Computed values

When PbIn$_2$S$_4$ [Pnma] is calculated with DFT-r2SCAN, the average second-order on-site IFC of Pb atoms is 46 N/m, the average second-order on-site IFC of In atoms is 111 N/m and the average second-order on-site IFC of S atoms is 98 N/m.
When Ta$_2$Co [I4/mcm] is calculated with DFT-HSE06 (remark: doubtful: it includes the strain energy of another functional's geometry), the enthalpy of formation is -0.05 eV per atom.
When orthorhombic-I ZrO$_2$ is calculated with DFT-r2SCAN, the electron band mass is 1.50 m₀.
When the (010) face of Pb$_3$Bi$_2$Te$_6$ [Fddd] is calculated with r2SCAN+rVV10, the surface energy σ is 0.33 J/m^2.
We ran r2SCAN+rVV10 on Eu$_2$PI [R$\bar{3}$m] and found that its 450 nm reflectance is 24 %, its 550 nm reflectance is 23 %, its 633 nm reflectance is 21 % and its 650 nm reflectance is 21 %.
We ran DFT-r2SCAN on UPtGa$_5$ [P4/mmm] and found that its U-projected spin moment magnitude from a calculation with spin-orbit coupling is 2.02 Bohr magnetons.
We ran DFT-r2SCAN on FeRh2Ir [I4/mmm] and found that its iron electric field gradient (EFG) asymmetry parameter is 0.25, its V$_{zz}$ at the Rh nucleus is 1.23 ×10²¹ V/m² and its rhodium electric field gradient (EFG) asymmetry parameter is 0.41.
When Rb2YNpTe4 [P2/m] is calculated with r2SCAN+rVV10, the electron m* (∥ b) is 0.53 m₀, the electron effective mass along a is 0.55 m₀ and the out-of-plane (⊥ ab) electron effective mass m* is 0.78 m₀.
When CsRbLiSb [P21/m] is calculated with DFT-HSE06, the electron band mass is 0.20 m₀.
We ran r2SCAN+rVV10 on C$_6$H$_5$O$_2$N [P$\bar{1}$] (remark: without LO-TO splitting) and found that its highest-frequency Γ mode without LO–TO splitting is 3225 1/cm.
When La$_2$FePt$_3$Ge$_4$ [P$\bar{4}$m2] is calculated with DFT-r2SCAN, the La 5d partial density of states at the Fermi level per eV per La atom is 0.51, the La 4f partial density of states at the Fermi level per eV per La atom is 0.077, the Fe 3d partial density of states at the Fermi level per eV per Fe atom is 0.84, the Pt 5d partial density of states at the Fermi level per eV per Pt atom is 0.23, the Ge 4s partial density of states at the Fermi level per eV per Ge atom is 0.046 and the Ge 4p partial density of states at the Fermi level per eV per Ge atom is 0.29.
We ran TASK on P$_\text{O}$ (next to 2 Hf, 1 Mg and 1 Zn) in MgZnHfO$_4$ [Imma] (substitution level 1/16) and found that its total magnetization of the cell is 0.991 Bohr magnetons and its maximum atom-resolved spin moment is 0.373 Bohr magnetons.
When B$_\text{Ge}$ in Ga$_4$GeSb$_2$Te [I$\bar{4}$2m] (in the growth regime where the defect forms most readily) is calculated with r2SCAN+rVV10 with HSE06 band edges, the E$_{form}$ at the VBM (q = 0) is 1.32 eV and the E$_{form}$ at the VBM (q = -1) is 1.33 eV.
When CaAsP [C2] is calculated with DFT-r2SCAN, the elastic constant C$_{11}$ is 128 GPa, the elastic constant C$_{12}$ is 32.5 GPa, the elastic constant C$_{13}$ is 25.4 GPa, the elastic constant C$_{22}$ is 86.3 GPa, the elastic constant C$_{23}$ is 18.6 GPa and the elastic constant C$_{33}$ is 68.0 GPa.
As measured, ScSb (Fm-3m) has a formation enthalpy of -224 kJ/mol (298 K, direct synthesis calorimetry). When ScSb [P6$_3$/mmc] is calculated with DFT-PBEsol, the enthalpy of formation is -0.97 eV per atom.
As measured, RbNiBr3 (P63/mmc) has a volume of 28.40 Å³/atom (diffraction). We ran DFT-r2SCAN on RbNiBr$_3$ [P6$_3$/mmc] (remark: not the ground state) and found that its volume per atom is 29.4 Å3/atom.
We ran DFT-r2SCAN on U$_2$RhSi$_3$ [P6/mmm] and found that its V$_{zz}$ at the Rh nucleus is 11.2 ×10²¹ V/m², its rhodium electric field gradient (EFG) asymmetry parameter is 0.02, its V$_{zz}$ at the Si nucleus is 1.95 ×10²¹ V/m² and its silicon electric field gradient (EFG) asymmetry parameter is 0.86.
When CoGeMoSe6 [Pca21] is calculated with r2SCAN+rVV10 (remark: the magnetic order is undecided), the net spin moment is 0.11 μB/atom.
We ran DFT-HSE06 on Pb2SnSiP4 [I-4] and found that its calculated minimum vertical band gap is 0.788 eV and its hole effective mass m$_h$* harmonically averaged over directions is 0.435 m₀.
We ran DFT-r2SCAN on In$_2$Ga$_7$ [P$\bar{3}$1m] and found that its number of electrons in occupied 4p states per Ga atom is 1.9 and its barycentre of the filled part of the Ga 4p band referenced to the Fermi energy is -3.75 eV.
We ran DFT-r2SCAN on Hf6RhAl2 [P-62m] and found that its V$_{zz}$ at the Rh nucleus is 19.0 ×10²¹ V/m², its rhodium electric field gradient (EFG) asymmetry parameter is 0.00, its V$_{zz}$ at the Al nucleus is 3.21 ×10²¹ V/m², its aluminum electric field gradient (EFG) asymmetry parameter is 0.00, its magnitude of C$_Q$(Al) is 11.4 MHz and its highest nuclear quadrupole resonance frequency of aluminum is 3.41 MHz.
We ran r2SCAN with HSE06 band edges on interstitial O in SrSc2O4 [Pnma] (remark: further charges may be stable) and found that its ZPL energy for hole capture by the -2 charge state is 2.74 eV, its reorganization energy for hole capture by the q = -2 defect is 1.44 eV, its ⟨ħω⟩ (h⁺ capture, initial q = -2) is 47 meV, its lower limit of the Huang-Rhys parameter for hole capture at q = -2 is 30.4, its classical energy barrier for hole capture by multiphonon emission at charge -2 is 0.29 eV and its emission peak energy for radiative hole capture in charge state -2 is 1.30 eV.
When Li$_\text{Zn}$ in Mg$_2$ZnSeS$_2$ [Cmc2$_1$] is calculated with DFT-HSE06 (remark: further charges may be stable), the (0/-) acceptor level above the valence band is 0.63 eV and the (0/-) acceptor level below the conduction band is 3.18 eV.
We ran DFT-r2SCAN on Mn$_3$Al [Pm$\bar{3}$m] and found that its B$_0$ is 74 GPa.
We ran r2SCAN+rVV10 on P$_4$O$_6$S$_4$ [I$\bar{4}$c2] and found that its calculated direct band gap deformation potential ∂E$_g$,dir/∂ln V is 3.24 eV and its incompressibility K is 10.0 GPa.
When Mg$_2$ZnIn [P4/mmm] is calculated with DFT-r2SCAN, the number of electrons in occupied 3d states per Zn atom is 10, the barycentre of the filled part of the Zn 3d band referenced to the Fermi energy is -7.53 eV, the number of electrons in occupied 5s states per In atom is 1.7, the barycentre of the filled part of the In 5s band referenced to the Fermi energy is -5.73 eV, the number of electrons in occupied 5p states per In atom is 3.5 and the barycentre of the filled part of the In 5p band referenced to the Fermi energy is -2.86 eV.
When Ni$_2$Al [Pnma] is calculated with DFT-r2SCAN, the real part of the dielectric constant at a wavelength of 633 nm is -6.0 and the imaginary part of the dielectric function at 633 nm is 13.
Measurements on Zn5In2S8 (P3m1) find a band gap of 2.88 eV (powder, diffuse reflectance). We ran DFT-HSE06 on Zn5In2S8 [I-4m2] and found that its calculated minimum vertical band gap is 2.658 eV.
When CaS$_3$O$_{10}$ [P2$_1$/c] is calculated with r2SCAN shifted to the HSE06 gap, the long-wavelength refractive index is 1.58, the high-frequency relative permittivity is 2.51, the refractive index at a wavelength of 589 nm is 1.60, the birefringence in the long-wavelength limit is 0.006, the Δn(589 nm) is 0.006 and the reciprocal dispersive power is 74.
When ordered ZnTe$_{0.2}$Se$_{0.8}$ [I$\bar{4}$m2] is calculated with DFT-r2SCAN, the electron polaron coupling constant α is 0.349, the electron-polaron binding energy E$_b$ is 10 meV, the electron polaron effective mass is 0.13 m₀, the dimensionless Fröhlich hole–phonon coupling constant is 0.766, the polaron binding energy for holes is 23 meV and the hole-polaron mass m$_{pol}$ is 0.54 m₀.
We ran DFT-r2SCAN on Nb$_3$Sb$_3$O$_{13}$ [Cm] (remark: has imaginary modes; without LO-TO splitting) and found that its highest-frequency Γ mode without LO–TO splitting is 907 1/cm.
When RhInSn [F$\bar{4}$3m] is calculated with DFT-r2SCAN, the bandgap calculated with spin–orbit coupling (SOC) is 0.00 eV.